Computed values

r2SCAN+U predicts that NiCrO₄·H₂O (No. 15) has an antiferromagnetic-to-paramagnetic transition temperature of 25 K, a magnetic transition temperature (MFA) of 48 K and a Curie–Weiss temperature of -67 K.
r2SCAN+rVV10 predicts that Pd₄Cu₃H₃ (No. 107) has a shear modulus G of 53 GPa and a modulus of elasticity of 143 GPa.
r2SCAN meta-GGA gives Lu2RuNi3 (R-3m) (-3.6% biaxial strain in the (10-10) plane, other dimensions held) a lowest Γ-point phonon frequency excluding acoustic modes (imaginary reported as negative) of 115.0 cm⁻¹.
HSE06 hybrid DFT gives Li2PbSiSe3S (Cm) a calculated VBM–CBM gap of 2.56 eV.
r2SCAN meta-GGA predicts that ScPt₆Cu₅ (No. 10) has a first-neighbor distance r(Pt–Cu) of 2.62 angstrom and a first-neighbor distance r(Sc–Pt) of 2.70 angstrom.
r2SCAN + SOC predicts that holes in kesterite Cu2ZnSnSe4 (I-4) (remark: The undoped crystal's own electrons and holes change the coefficient by 10 μV/K or more up to 10¹⁹ per cm³ at 300 K, up to 10²⁰ at 600 K and up to 10²⁰ at 900 K, and the second set's often at heavier doping and lower temperature too. Those values, of which some even have their sign reversed, hang on the gap, and on giving electrons and holes the same relaxation time. r2SCAN usually makes a gap too narrow. HSE06 gives these bands a gap of 0.75 eV) has a peak relaxation-time-normalized power factor at room temperature of 14 ×10¹⁰ W/(m K² s), a peak relaxation-time-normalized power factor at 600 K of 42 ×10¹⁰ W/(m K² s) and a peak relaxation-time-normalized power factor at 900 K of 68 ×10¹⁰ W/(m K² s).
r2SCAN meta-GGA predicts that URe2 (P63/mmc) (+3% uniaxial strain along [0001]) has an average volume per atom of 18.0 Å^3/atom. Measurements on unstrained URe2 (P63/mmc) find a volume of 18.24 Å³/atom (diffraction).
B3LYP predicts that corundum-type Ti2O3 (R-3c) has a lattice parameter a of 5.225 angstrom and a lattice parameter c of 13.661 angstrom. In the lab, it shows a = 5.148, c = 13.63 Å (corundum type).
rev-vdW-DF2 predicts that lithium hexachlorohafnate (No. 148) has a lowest Γ-point phonon frequency excluding acoustic modes (imaginary reported as negative) of 90.03 cm⁻¹.
r2SCAN+rVV10 with HSE06 band edges gives interstitial Se in ordered CdTe₀.₇₅Se₀.₂₅ (No. 215) an E(2+/+) - E_VBM of 0.08 eV, an E_CBM - E(2+/+) of 1.36 eV, an E(+/0) - E_VBM of 0.09 eV and a donor ionization energy (+/0) of 1.35 eV.
r2SCAN meta-GGA predicts that Ca₂Pt₆P (No. 12) has a Pt 5d electron count per atom (filled states) of 9.1, a band center ε_5d − EF of occupied Pt states of -3.33 eV, a P 3p electron count per atom (filled states) of 3.5 and a band center ε_3p − EF of occupied P states of -5.92 eV.
r2SCAN meta-GGA predicts that W3Ru3Ir2 (Pmmm) has a formation energy per atom of -0.14 eV/atom.
r2SCAN meta-GGA gives YFe₅ (No. 216) a g(EF) of 1.13 per eV per atom.
r2SCAN meta-GGA predicts that BaMg3Pd (Pm-3m) has an average Bader charge of Ba of 0.96 e, an average Bader charge of Mg of 1.10 e and an average Bader charge of Pd of -4.25 e.
r2SCAN+rVV10 predicts that CrHfNSe2 (R-3m) has a calculated Eg^dir of 1.38 eV.
r2SCAN+rVV10 gives YFeO₃(110) with a trigonal SiO₂(10-10) overlayer a shortest film–substrate distance of 1.66 angstrom.
r2SCAN+rVV10 predicts that a-Ge₃₆Se₁₄S₅₀ (remark: a learned potential made the glass; this method failed its lab check; its conductivities tend to be low) has a thermal conductivity at 600 K from Allen-Feldman theory of 0.218 W/m·K.
r2SCAN meta-GGA gives CuPO₃ (No. 148) an in-plane (ab) electron effective mass of 0.89 m_e and an effective mass of electrons along the crystallographic c axis of 1.2 m_e.
r2SCAN meta-GGA gives Nb₂MoCr (No. 123) an interband ε2 averaged over 800–2500 nm of 50.
r2SCAN meta-GGA gives La₃Fe₇Al₂ (No. 166) an average atomic basin volume of lanthanum from Bader analysis of 21.5 Å3, an average atomic basin volume of iron from Bader analysis of 17.3 Å3 and an average atomic basin volume of aluminum from Bader analysis of 12.6 Å3.
r2SCAN+rVV10 with HSE06 band edges predicts that W on S's site in I-Cu2WS4 (I-42m) (remark: further charges may be stable) has an unpaired electron count at charge +2 of 2, an unpaired electron count at charge 0 of 2 and an unpaired electron count at charge -1 of 1.
DFT (PBEsol) predicts that Au₅Ag₆Cu (No. 71) has a formation energy per atom of -0.03 eV/atom.
r2SCAN meta-GGA gives Mg₂RhZn₆ (No. 164) a CIELAB lightness L* of 85, a color coordinate a* of 4, a yellowness (b*) of 1 and a chroma in the CIE L*a*b* colour space of 4.
r2SCAN+D3(BJ) gives ordered Mg₀.₇₅Cd₀.₂₅S₀.₂₅Se₀.₂₅Te₀.₅ (No. 8) an average ε∞ of 5.035 and a long-wavelength index of refraction (isotropic average) of 2.244.
r2SCAN meta-GGA predicts that Sr₂PdCmO₆ (No. 14) has a calculated VBM–CBM gap of 0.00 eV.
r2SCAN + SOC predicts that electrons in Sr2InTaO6 (Fm-3m) has a thermopower S with 1e+18 carriers/cm³ at 900 K of -860 μV/K, a thermopower S with 1e+19 carriers/cm³ at 900 K of -661 μV/K, a thermopower S with 1e+20 carriers/cm³ at 900 K of -463 μV/K and a thermopower S with 1e+21 carriers/cm³ at 900 K of -268 μV/K.
r2SCAN meta-GGA gives Mo₂Ni₃P (No. 194) (remark: metallic, and in good metals electrons carry most of the heat) a K/G of 1.94, a longitudinal elastic wave velocity (vl) of 7.01 km s⁻¹, a transverse wave speed cT of 3.87 km s⁻¹, an average sound velocity of 4.31 km s⁻¹, a Debye characteristic temperature of 563 K and a glass limit of κ_lat of 1.6 W/m·K.
r2SCAN+U and HSE06 predicts that NiCO₄ (No. 4) (remark: signs depend on the cell's orientation) has a piezoelectric charge coefficient d14 of -0.2 pC/N, a piezoelectric charge coefficient d16 of -2.5 pC/N, a piezoelectric charge coefficient d21 of -0.6 pC/N, a piezoelectric charge coefficient d22 of 0.5 pC/N, a piezoelectric charge coefficient d23 of -1.0 pC/N and a piezoelectric charge coefficient d25 of 0.3 pC/N.
r2SCAN+rVV10 predicts that C₁₆H₁₆CaO₅S (No. 36) has an energy above the convex hull of 155 meV/atom, an E_coh per atom of 5.05 eV/atom and a mass per unit volume of 1.51 g/cm^3.
r2SCAN meta-GGA gives Ru3GaAl2 (Cmmm) a B0 of 224 GPa.
r2SCAN + SOC gives n-type carriers in tristrontium tetraphosphate (No. 2) a thermopower S with 1e+18 carriers/cm³ at 900 K of -546 μV/K, a thermopower S with 1e+19 carriers/cm³ at 900 K of -349 μV/K and a thermopower S with 1e+20 carriers/cm³ at 900 K of -165 μV/K.
r2SCAN meta-GGA gives BaAg₄Zn₂ (No. 139) an ε″ (interband, 3 eV) of 7.6 and an ε″ (interband, 5 eV) of 4.3.